First-principles data

r2SCAN with spin–orbit coupling predicts that holes in Ba5BiSbO2 in P4/mmm (remark: The undoped crystal's own electrons and holes change the coefficient by 10 μV/K or more up to 10¹⁸ per cm³ at 600 K and up to 10¹⁹ at 900 K, and the second set's often at heavier doping and lower temperature too. Those values, of which some even have their sign reversed, hang on the gap, and on giving electrons and holes the same relaxation time. r2SCAN usually makes a gap too narrow. HSE06 gives these bands a gap of 0.52 eV) has a highest power factor over relaxation time (with a coefficient of at least 100 microvolt per K, 300 K) of 2.9 ×10¹⁰ W/(m K² s). r2SCAN+rVV10 predicts that rhombohedral NiPtTe2 in No. 160 has an interband ε2 (0.5 eV) of 32, an interband ε2 (0.75 eV) of 37, an interband ε2 (1 eV) of 32, an interband ε2 (1.25 eV) of 27, an interband ε2 (1.5 eV) of 28 and an interband ε2 (2 eV) of 16. DFT (r2SCAN) predicts that orthorhombic Ru4Al3Ge in No. 47 has an electrons per atom (filled shells, Ru 4d) of 7.6, a band centre from the Fermi level (filled shells, Ru 4d) of -2.23 eV, an electrons per atom (filled shells, Al 3p) of 2.0, a band centre from the Fermi level (filled shells, Al 3p) of -3.84 eV, an electrons per atom (filled shells, Ge 4s) of 1.2 and a band centre from the Fermi level (filled shells, Ge 4s) of -9.93 eV. AMSET without the carriers' screening of phonons (r2SCAN's bands fitted to HSE06's, with spin-orbit coupling) predicts that orthorhombic BiGaO3 in No. 54 has a mobility of holes at 600 K by AMSET of 1 cm²/(V s), a peak power factor with holes at 600 K by AMSET of 3.0 μW/(cm K²), a Seebeck coefficient with 10¹⁹ holes per cm³ at 600 K by AMSET of 503 μV/K, a peak figure of merit with holes at 600 K for an assumed lattice of 0.16, a mobility of holes at 600 K by AMSET along the second-best axis of 1 cm²/(V s) and a rate at which polar phonons scatter holes in the pure crystal at 600 K of 748.0 per ps. DFT (r2SCAN) predicts that monoclinic Na2Ge3P3 in No. 12 (remark: without LO-TO splitting) has a top optical phonon of 385 cm-1. DFT (r2SCAN) gives Ba2Pt2Zn in Immm a nearest neighbours (Pt–Zn) of 2.65 Å and a nearest neighbours (Ba–Pt) of 3.30 Å. DFT (PBEsol) gives SrCu2SiS4 in I-42m a lowest optical phonon at the zone centre (negative if imaginary) of 60.70 cm⁻¹, a mean electronic relative permittivity of 7.426 and a long-wavelength refractive index (mean over directions) of 2.725. DFT (PBEsol) predicts that orthorhombic CuZr3N in No. 47 has a volume of 17 Å³/atom. DFT (r2SCAN) gives the (110) surface of PdF2 in Pa-3 (ending in half a plane of Pd2F2 over F, from the bulk band edges) a surface electron affinity of 6.0 eV. r2SCAN+rVV10 gives La2Pd4Ga3Si in C222 a density of states within about 0.4 eV of the Fermi level of 0.549 states/eV per atom. DFT (r2SCAN) predicts that Ba3YPtRuO9 in C2/m (at 600 K) has a cubic forces at classical thermal displacements percent of harmonic of 22, a four phonon percent of heat carrying phonons scattering of 18 and a tunnelling percent of conductivity of 44. hybrid DFT (HSE06) gives tetragonal SnGe2SiSe8 in No. 81 a lattice constant a of 6.023 Å, a lattice constant c of 9.673 Å, a density of 4.371 g/cm³, a mean distance to the nearest neighbour of 2.341 Å, a shortest distance from Ge to its first shell of neighbours of 2.357 Å and a longest distance from Ge to its first shell of neighbours of 2.379 Å. DFT (r2SCAN) predicts that monoclinic Co4NiRh2Pt2 in No. 12 has a mean Bader basin volume (Co) of 10.4 Å³, a mean Bader basin volume (Ni) of 10.6 Å³, a mean Bader basin volume (Rh) of 14.5 Å³ and a mean Bader basin volume (Pt) of 16.7 Å³. DFT (r2SCAN) gives the (10-10) face of NiAs-type CrSb (Sb-terminated, with 2 Cr beneath) a moment within spheres of topmost atoms (Cr) of 3.39 μB. r2SCAN+U shifted to the HSE06 gap gives beta-FeMoO4 a refractive index at long wavelengths of 2.15, an electronic permittivity of 4.60, a refractive index at 589 nm of 2.27, a birefringence at long wavelengths of 0.017, a birefringence at 589 nm of 0.053 and an onset of direct absorption at 1 per μm of 2.56 eV. WC predicts that Ir in I4/mmm has a volume of 15 Å³/atom. Experiment gives Ir (Fm-3m) a volume of 14.15 Å³/atom (diffraction).